Simulation summary

formula  space group  system  measured  theory  remark  result
Fe1 Ni5 Pt6  Cmmm, #65  -  -  DFT-r2SCAN  -  density of states at the Fermi level 0.83 per eV per atom
SrCuAtO6  P312  -  -  r²SCAN+U  -  size of the O NMR quadrupolar coupling C_Q 7.80 MHz; highest NQR transition frequency for O 2.13 MHz
TiSi2(010) [Cmcm]/tetragonal Ca4Sb2O(001) interface  -  -  -  r²SCAN+rVV10  this method failed a lab check: work of separation  interface separation energy 1.07 J/m^2
SrSmCuS3  Pnma  -  -  r²SCAN shifted to the HSE06 gap  4f levels left out  calculated absorption onset relative to the band gap 0.57 eV; direct optical absorption onset E_onset at 10 μm⁻¹ 3.83 eV; 589 nm absorption coefficient due to k-conserving transitions 0.00 per μm; photovoltaic efficiency limit of a 0.5 μm film from direct optical transitions 7.4 %
Al1 Au1 Ti1 Zn1  Pmmm, #47  -  -  DFT-r2SCAN  -  Al 3p orbital occupancy per atom 2.7; Al 3p-band center vs. E_F (occupied states) -3.47 eV
β-PtO2  Pnnm, #58  holes in the valence band  -  r²SCAN + SOC  The undoped crystal's own electrons and holes change the coefficient by 10 μV/K or more up to 10¹⁸ per cm³ at 600 K and up to 10²⁰ at 900 K, and the second set's often at heavier doping and lower temperature too. Those values, of which some even have their sign reversed, hang on the gap, and on giving electrons and holes the same relaxation time. r2SCAN usually makes a gap too narrow. HSE06 gives these bands a gap of 2.04 eV  S at carrier concentration 1e+18 cm⁻³ and T = 600 K 638 μV K⁻¹; S at carrier concentration 1e+19 cm⁻³ and T = 600 K 613 μV K⁻¹; S at carrier concentration 1e+20 cm⁻³ and T = 600 K 418 μV K⁻¹; S at carrier concentration 1e+21 cm⁻³ and T = 600 K 226 μV K⁻¹
(110) orthorhombic Bi2MoO6 surface  -  outermost layer O, subsurface BiO2, from the bulk band edges  -  DFT-HSE06  -  surface IP 7.0 eV
Br6 Na1 Np1 Rb1  P-31c, #163  -  -  r²SCAN+rVV10  -  electron effective mass 29.00 m₀
Au2 In8 Pt3  Cmmm, #65  -  -  DFT-r2SCAN  -  average Pt Bader charge -1.11 e; average Au Bader charge -1.05 e; average In Bader charge 0.68 e
Cu1 Si1 Sr1  P63/mmc, #194  -  -  DFT-r2SCAN  -  principal EFG component V_zz at the Sr site -4.08 ×10²¹ V/m²; quadrupole asymmetry parameter for strontium 0.00; size of the Sr NMR quadrupolar coupling C_Q 30.1 MHz; highest NQR transition frequency for Sr 5.01 MHz; principal EFG component V_zz at the Cu site 2.30 ×10²¹ V/m²; quadrupole asymmetry parameter for copper 0.00
B1 La1 O3  P-1, #2  -  -  DFT-r2SCAN  -  density-of-states mass of conduction electrons 13 m₀; electron effective density of states (Nc) at 300 K 1.2e+21 cm⁻³; energy offset of the second conduction band from the first 0.00 eV; m_h 2.9 m₀; m_dh* 6.2 m₀; 300 K effective density of valence-band states N_V 3.8e+20 cm⁻³
(100) Co1 Cr4 Ni1 S8 surface  F-43m, #216  outermost layer Ni, subsurface Cr2S4  -  DFT-r2SCAN  -  work function Φ 5.3 eV
Hf1 Te2  R-3m, #166  -  -  r²SCAN+rVV10  -  principal EFG component V_zz at the Hf site -10.1 ×10²¹ V/m²; quadrupole asymmetry parameter for hafnium 0.00; size of the Hf NMR quadrupolar coupling C_Q 824 MHz; highest NQR transition frequency for Hf 177 MHz; principal EFG component V_zz at the Te site -3.70 ×10²¹ V/m²; quadrupole asymmetry parameter for tellurium 0.00
Ca3 O4 Pb1  Pm-3m, #221  -  -  DFT-r2SCAN  -  second-order elastic constant C44 58.55 GPa; Poisson's ratio (Voigt–Reuss–Hill average) 0.258; longitudinal sound velocity v_l (polycrystalline) 6.045 km s⁻¹; shear sound speed (polycrystalline) 3.453 km s⁻¹; θ_D^el 462.9 K
Ge1 Pd1 Sr1  P213, #198  -  -  DFT-r2SCAN  -  Sr 4d projected DOS at the Fermi level (states/eV per Sr atom) 0.18; Pd 4d projected DOS at the Fermi level (states/eV per Pd atom) 0.10; Ge 4s projected DOS at the Fermi level (states/eV per Ge atom) 0.014; Ge 4p projected DOS at the Fermi level (states/eV per Ge atom) 0.29
Mn2Si3O8  P-4  -  -  DFT-r2SCAN  -  largest local moment 3.96 μ_B; μ_0M_s 0.00 T; min(E_non-FM) − E_FM -232 meV per magnetic atom
C24H22O4  P-1, #2  -  -  r²SCAN+rVV10  -  calculated min. direct gap 3.22 eV
Hf2GaBi3  P-4m2  -  -  DFT-r2SCAN  -  Hf 5d projected DOS at the Fermi level (states/eV per Hf atom) 0.59; Ga 4s projected DOS at the Fermi level (states/eV per Ga atom) 0.073; Ga 4p projected DOS at the Fermi level (states/eV per Ga atom) 0.29; Bi 6s projected DOS at the Fermi level (states/eV per Bi atom) 0.021; Bi 6p projected DOS at the Fermi level (states/eV per Bi atom) 0.24
As1 Cs1  P-62m, #189  -  -  DFT-HSE06  -  calculated electronic band gap 1.2 eV
CaMg2Bi2  P-3m1  -  -  r²SCAN + SOC  The undoped crystal's own electrons and holes change the coefficient by 10 μV/K or more up to 10¹⁸ per cm³ at 600 K and up to 10¹⁹ at 900 K, and the second set's often at heavier doping and lower temperature too. Those values hang on the gap, and on giving electrons and holes the same relaxation time. r2SCAN usually makes a gap too narrow. HSE06 gives these bands a gap of 0.51 eV  a-axis Seebeck coefficient α_a (undoped, T = 300 K) -379 μV K⁻¹; a-axis Seebeck coefficient α_a (undoped, T = 600 K) -231 μV K⁻¹; a-axis Seebeck coefficient α_a (undoped, T = 900 K) -180 μV K⁻¹; intrinsic Seebeck coefficient along the c axis at 300 K 759 μV K⁻¹; intrinsic Seebeck coefficient along the c axis at 600 K 384 μV K⁻¹; intrinsic Seebeck coefficient along the c axis at 900 K 259 μV K⁻¹
Pd1 Rb2 Se2  Immm, #71  neutral missing selenium atom  -  DFT-r2SCAN  -  change in net magnetic moment per vacancy 0.00 μ_B
Ag1 O8 P3  C2/m, #12  conduction electrons  -  r²SCAN + SOC  -  S at carrier concentration 1e+18 cm⁻³ and T = 300 K -419 μV K⁻¹; S at carrier concentration 1e+19 cm⁻³ and T = 300 K -227 μV K⁻¹; S at carrier concentration 1e+20 cm⁻³ and T = 300 K -76 μV K⁻¹
Pd5 Sn1 Y1  P4/mmm, #123  neutral palladium on the tin site, 28 atoms per supercell  -  r²SCAN+SOC  -  D(E) averaged from about 0.4 eV below to about 0.4 eV above E_F 0.430 states/eV per atom
Ca5 Mg1  Cmmm, #65  -  -  DFT-r2SCAN  -  Ca–Mg nearest-neighbor distance 3.68 Å; Ca–Ca nearest-neighbor distance 3.72 Å
Ba5 Mg1 Sr2  Pmc21, #26  -  -  DFT-r2SCAN  -  formation energy from the elements 0.0 eV atom⁻¹
Ge1 Ta2  I4/mcm, #140  -  -  DFT-r2SCAN  -  Ta 5d projected DOS at the Fermi level (states/eV per Ta atom) 0.77; Ge 4s projected DOS at the Fermi level (states/eV per Ge atom) 0.007; Ge 4p projected DOS at the Fermi level (states/eV per Ge atom) 0.059
Cr1 Ta1 Ti1  Imma, #74  -  -  DFT-r2SCAN  -  elastic stiffness C11 201 GPa; elastic stiffness C12 85.2 GPa; elastic stiffness C13 99.8 GPa; elastic stiffness C22 233 GPa; elastic stiffness C23 106 GPa; elastic stiffness C33 176 GPa
(001) Be1 Po2 Zn1 surface  I-42d, #122  -  -  r²SCAN+rVV10  -  surface formation energy 0.5 J/m^2
Ho1 O4 P1  I41/amd, #141  -  Young's modulus 170 GPa (polycrystal, 98% dense), Poisson's ratio 0.299 (polycrystal, 98% dense), bulk modulus 152 GPa (zircon, single crystal, 300 K, high-pressure single-crystal XRD)  DFT-r2SCAN  -  rigidity modulus 70.5 GPa; Young's modulus of elasticity 184 GPa; Poisson's ratio σ 0.31; ρ 6.12 g/cm^3; bulk modulus B 155 GPa; universal anisotropy factor A_U 3.0
TeO2  Fdd2  holes  -  r²SCAN + SOC  -  S at carrier concentration 1e+18 cm⁻³ and T = 300 K 720 μV K⁻¹; S at carrier concentration 1e+19 cm⁻³ and T = 300 K 522 μV K⁻¹; S at carrier concentration 1e+20 cm⁻³ and T = 300 K 326 μV K⁻¹; S at carrier concentration 1e+21 cm⁻³ and T = 300 K 147 μV K⁻¹
skutterudite IrP3  -  conduction electrons  -  HSE06 + SOC  -  S at carrier concentration 1e+18 cm⁻³ and T = 900 K -26 μV K⁻¹; S at carrier concentration 1e+19 cm⁻³ and T = 900 K -538 μV K⁻¹; S at carrier concentration 1e+20 cm⁻³ and T = 900 K -367 μV K⁻¹; S at carrier concentration 1e+21 cm⁻³ and T = 900 K -176 μV K⁻¹
C16H22O14P4Pr2  P-1, #2  -  -  r²SCAN+rVV10  4f levels left out  dE_g/dP -49.9 meV/GPa; calculated slope of E_g versus the natural logarithm of volume 1.62 eV; calculated V(∂E_g^dir/∂V) 1.58 eV; bulk modulus B 32.4 GPa